Computed values

Crystal & Symmetry & System & Functional & Result & measured \\
\hline
α-diplatinum silicide & - & -2% [001] uniaxial strain & DFT-PBEsol & lowest Γ-point phonon frequency excluding acoustic modes (imaginary reported as negative) 148.8 cm-1; phonon-induced electrical resistivity parallel to the basal plane at 300 K 4.944 micro-ohm cm; ρ$_c$ (phonon-limited, 300 K) 3.952 micro-ohm cm; electron-phonon coupling parameter 0.289; electron mean free path λ (300 K) 35.78 nm & Pt2Si (I4/mmm): resistivity 35.2 μΩ cm (film, 295 K, four-point probe) \\
CuFSe & C2/m, No. 12 & - & rVV10 & lowest Γ-point phonon frequency excluding acoustic modes (imaginary reported as negative) -72.57 cm-1 & - \\
PbCd4Se5 & Imm2 & - & DFT-r2SCAN & lowest Γ-point phonon frequency excluding acoustic modes (imaginary reported as negative) 18.49 cm-1; mean high-frequency relative permittivity 6.591; static refractive index n(0) averaged over directions 2.567 & - \\
Ni-Al compound Ni$_8$Al & I4/mmm, No. 139 & - & PET-OMat-S (machine-learned potential) & lowest Γ-point phonon frequency excluding acoustic modes (imaginary reported as negative) 180.3 cm-1 & - \\